Simulation summary

Sc2S2Te in I4/mmm / r²SCAN-L (remark: doubtful) / CBM effective mass: 0.30 m0
Ca1 In2 O6 Sn1 in R3 / DFT-r2SCAN / theoretical E_g of the non-polar reference phase: 2.54 eV
Al5 Ca2 Rh3 in Ibam / DFT-r2SCAN (remark: −0.87 eV on another face) / E_ads(H) from r2SCAN: -0.41 eV
C3 N2 Ti8 in C2/m, Pb_Ti (next to 3 C and 1 N), 1 in 16 / r²SCAN+rVV10+SOC / DOS within ~0.4 eV of E_F: 0.513 states/eV per atom
Ba2 Se1 Te1 in R3m / r²SCAN+rVV10 / E_hull: 102 meV atom⁻¹ / cohesive energy (E_coh): 4.57 eV per atom / D_calc: 5.06 g/cm^3 / ΔH_f (incl. SOC): -2.149 eV per atom
Ag4 Pd3 in C2/m / DFT-r2SCAN / plasma frequency: 5.91 eV / RMS Fermi velocity: 7.10 ×10⁵ m/s / interconnect figure of merit ρλ: 11.1 ×10⁻¹⁶ Ω m² / minimum unscreened plasma frequency: 5.44 eV / ħω_p (max): 6.53 eV / resistivity scaling figure of merit ρλ for the best axis: 8.32 ×10⁻¹⁶ Ω m²
Ir2 Nb1 Sr1 Ti1 in I-4m2 / DFT-r2SCAN / theoretical bandgap energy: 0.00 eV
GaSe in P-6m2 / r²SCAN+rVV10 / enthalpy of formation: -0.68 eV per atom [experimental value: formation enthalpy -159 kJ/mol, or -0.824 eV/atom (298 K)]
m-ZrO2, C_O-N_O associate / DFT-r2SCAN (remark: C_O(+6) may not be converged; a level of C_O–N_O may be missing) / binding energy E_b for (C_O-N_O)^5+ formed from C_O^6+ + N_O^- (isolated defects minus complex): 3.13 eV
Cu4 Si2 Zr1 in P4_2/mnm / DFT-r2SCAN / real part of the dielectric constant at a wavelength of 633 nm: -0.02 / ε″(633 nm): 16
N2 S1 Te2 Y4 in C2/m, at 600 K / DFT-r2SCAN / frequency below which phonons contribute 50% of κ_L: 57 cm⁻¹ / frequency below which phonons contribute 90% of κ_L: 172 cm⁻¹
YAg2IO6 in R-3 / DFT-HSE06 / theoretical smallest direct gap: 2.98 eV / theoretical E_g (with SOC): 2.90 eV / theoretical SOC-corrected minimum direct gap: 2.90 eV
(110)-oriented Al1 Au2 Ti1 surface in Fm-3m, top layer Al1 Au2 Ti1, then Al1 Au2 Ti1 / DFT-r2SCAN / workfunction: 4.63 eV
Li1 N3 Si2 in Cmc2_1, Fe_Li / r²SCAN with HSE06 band edges / FWHM at 300 K of the luminescence from hole capture by a centre of charge 0: 0.58 eV
Ga2 Mo1 Nb2 in P4/mbm / DFT-r2SCAN / mean Bader basin volume V_Bader of Nb: 15.2 Å³ / mean Bader basin volume V_Bader of Mo: 18.8 Å³ / mean Bader basin volume V_Bader of Ga: 15.8 Å³
Ca3 Ga2 Ge4 O14 in C2, free carriers (electrons) / HSE06 + SOC / (PF/τ)_max (300 K): 2.6 ×10¹⁰ W/(m K² s) / (PF/τ)_max (600 K): 7.1 ×10¹⁰ W/(m K² s) / (PF/τ)_max (900 K): 13 ×10¹⁰ W/(m K² s)